{"compound": "tetragonal CrTa2O7", "space_group": "I-4m2, No. 119", "method": "DFT (r2SCAN)", "remark": "the magnetic order is undecided", "net magnetic moment [μB per atom]": 0.20}
{"compound": "Heusler Mn2VGa", "space_group": "Fm-3m, No. 225", "method": "DFT (r2SCAN)", "net magnetic moment [μB per atom]": 1.11, "experiment": "saturation moment per atom = 0.47 μB (polycrystal, 5 K, magnetometry)"}
{"compound": "orthorhombic CrMnP2", "space_group": "Pmc2_1, No. 26", "method": "DFT (r2SCAN)", "net magnetic moment [μB per atom]": 0.00}
{"compound": "ZrTiCo2", "space_group": "Fm-3m", "method": "BEEF-vdW", "net magnetic moment [μB per atom]": 0.47}
{"compound": "V2Pd5Pt5", "space_group": "C2/m", "method": "DFT (r2SCAN)", "net magnetic moment [μB per atom]": 0.00}
{"compound": "triclinic Cu3NiO6", "space_group": "P1, No. 1", "method": "r2SCAN+U", "remark": "the magnetic order is undecided", "net magnetic moment [μB per atom]": 0.10}
{"compound": "cubic MgHfNiZn", "space_group": "F-43m, No. 216", "system": "at the lattice parameters of MgHfPtZn", "method": "DFT (LDA)", "net magnetic moment [μB per atom]": 0.00}
{"compound": "triclinic Co8RuGe8Te7", "space_group": "P1, No. 1", "method": "DFT (r2SCAN)", "net magnetic moment [μB per atom]": 0.00}
{"compound": "monoclinic KFeSe2", "space_group": "C2/c, No. 15", "method": "r2SCAN+rVV10", "net magnetic moment [μB per atom]": 0.00}
{"compound": "orthorhombic ZrFe10Si2", "space_group": "Immm, No. 71", "method": "DFT (r2SCAN)", "net magnetic moment [μB per atom]": 1.81}
{"compound": "rhombohedral Sr3W2O9", "space_group": "R-3c, No. 167", "method": "DFT (r2SCAN)", "net magnetic moment [μB per atom]": 0.00}
{"compound": "monoclinic In2AlCrTe6", "space_group": "C2/c, No. 15", "method": "r2SCAN+rVV10", "net magnetic moment [μB per atom]": 0.00}
{"compound": "monoclinic LiCuAs3P", "space_group": "P2_1, No. 4", "method": "r2SCAN+rVV10", "net magnetic moment [μB per atom]": 0.00}
{"compound": "cubic TiMo2Al", "space_group": "F-43m, No. 216", "method": "DFT (r2SCAN)", "net magnetic moment [μB per atom]": 0.00}
{"compound": "monoclinic Ni5Pd12Pt", "space_group": "C2/m, No. 12", "method": "DFT (r2SCAN)", "net magnetic moment [μB per atom]": 0.51}
{"compound": "Sc2O2Te", "space_group": "P21/m", "method": "DFT (r2SCAN)", "net magnetic moment [μB per atom]": 0.00}
{"compound": "orthorhombic EuIrSn2(001)", "space_group": "Cmcm, No. 63", "system": "15.0 Å thick", "method": "DFT (PBEsol)", "net magnetic moment [μB per atom]": 1.71}
{"compound": "orthorhombic Na3TiF8", "space_group": "Cmcm, No. 63", "method": "DFT (r2SCAN)", "net magnetic moment [μB per atom]": 0.00}
{"compound": "triclinic C12H12Eu2O16", "space_group": "P-1, No. 2", "method": "r2SCAN+rVV10", "net magnetic moment [μB per atom]": 0.14}
{"compound": "rhombohedral Sb3Te2", "space_group": "R-3m, No. 166", "method": "DFT (r2SCAN)", "net magnetic moment [μB per atom]": 0.00}
{"compound": "barite-type BaSeO4", "method": "r2SCAN+rVV10", "net magnetic moment [μB per atom]": 0.00}
{"compound": "InF3", "space_group": "R-3c", "method": "r2SCAN+rVV10", "net magnetic moment [μB per atom]": 0.00}
{"compound": "rhombohedral MgZn7Hf8F48", "space_group": "R-3, No. 148", "method": "PBE0", "net magnetic moment [μB per atom]": 0.00}
{"compound": "monoclinic KVO2Cl", "space_group": "P2_1/m, No. 11", "method": "r2SCAN+U", "net magnetic moment [μB per atom]": 0.20}